crystal & space group & system & method & remark & result & measured \\
\hline
Cd$_{2}$Pt$_{3}$ & P-3m1, No. 164 & - & DFT-PBEsol & - & lowest ω$_{opt}$(Γ) (< 0 if imaginary) 39.15 1/cm; phonon-induced electrical resistivity parallel to the basal plane at room temperature 7.282 uOhm cm; c-axis resistivity due to electron-phonon scattering at room temperature 10.13 uOhm cm; electron-phonon coupling constant λ 0.261; electron mean free path (EMFP) at room temperature 12.50 nm & - \\
Mg$_{2}$BaP$_{2}$O$_{8}$ & P-3, No. 147 & - & hybrid DFT (HSE06) & - & lowest ω$_{opt}$(Γ) (< 0 if imaginary) 74.64 1/cm & - \\
Y2RuAgC & P4/mmm & - & optB88-vdW & - & lowest ω$_{opt}$(Γ) (< 0 if imaginary) 49.99 1/cm & - \\
Li2AlGaI8 & C2 & +0.75% uniaxial strain along [001] & DFT-PBEsol & - & lowest ω$_{opt}$(Γ) (< 0 if imaginary) 21.45 1/cm; average high-frequency dielectric constant 3.782; n$_{∞}$ (orientational average) 1.945 & - \\
BaSbO$_{3}$ & R-3, No. 148 & at the lattice parameters of BaBiO$_{3}$ & SevenNet-l3i5 (machine-learned potential) & - & lowest ω$_{opt}$(Γ) (< 0 if imaginary) 24.40 1/cm & - \\
ordered Ga$_{0.2}$In$_{0.8}$As$_{0.6}$P$_{0.4}$ & R3m, No. 160 & P = 3 GPa & DFT-PBEsol & - & lowest ω$_{opt}$(Γ) (< 0 if imaginary) 30.49 1/cm & - \\
NiFe$_{7}$ & P2/m, No. 10 & - & MACE-MPA-0 (machine-learned potential) & - & lowest ω$_{opt}$(Γ) (< 0 if imaginary) 88.92 1/cm & - \\
β-PbO$_{2}$ & - & +2.4% (100) biaxial strain, out-of-plane dimension fixed & DFT-PBEsol & - & lowest ω$_{opt}$(Γ) (< 0 if imaginary) 72.14 1/cm & - \\
Y2In2S & R-3m & - & SevenNet-l3i5 (machine-learned potential) & - & lowest ω$_{opt}$(Γ) (< 0 if imaginary) 38.76 1/cm & - \\
Pt$_{2}$TiS$_{2}$Se$_{4}$ & P3m1, No. 156 & - & rVV10 & - & lowest ω$_{opt}$(Γ) (< 0 if imaginary) 26.78 1/cm & - \\
Au$_{4}$Ag$_{4}$Ge & I4/mmm, No. 139 & - & MACE-MPA-0 (machine-learned potential) & - & lowest ω$_{opt}$(Γ) (< 0 if imaginary) 50.81 1/cm & - \\
cubic diamond (C) & - & -1.5% [110] uniaxial strain & DFT (r2SCAN) & - & lowest ω$_{opt}$(Γ) (< 0 if imaginary) 1322 1/cm; average lattice thermal conductivity at room temperature 2477 W m-1 K-1; isotropic average of the lattice thermal conductivity tensor at room temperature in the absence of isotopic disorder 3530 W m-1 K-1 & unstrained C (Fd-3m): thermal conductivity 2200 W/(m K) (300 K) \\
SnPbMg$_{2}$Te$_{4}$ & P2/m, No. 10 & - & PET-MAD-S 1.6 (machine-learned potential) & - & lowest ω$_{opt}$(Γ) (< 0 if imaginary) 34.51 1/cm & - \\
wolframite-type WNiO$_{4}$ & - & +2% (001) biaxial strain, out-of-plane dimension fixed & SevenNet-0 (machine-learned potential) & not the ground state & lowest ω$_{opt}$(Γ) (< 0 if imaginary) 87.76 1/cm & - \\
ordered Sn$_{0.75}$Ge$_{0.25}$Se & Pm, No. 6 & -1.5% [010] uniaxial strain & rVV10 & - & lowest ω$_{opt}$(Γ) (< 0 if imaginary) 26.24 1/cm & - \\
ordered CdS$_{0.75}$Te$_{0.25}$ & Cm, No. 8 & under uniaxial strain of -1.5% in the [100] direction, other dimensions fixed & Stillinger-Weber (force field) & - & lowest ω$_{opt}$(Γ) (< 0 if imaginary) 75.16 1/cm & - \\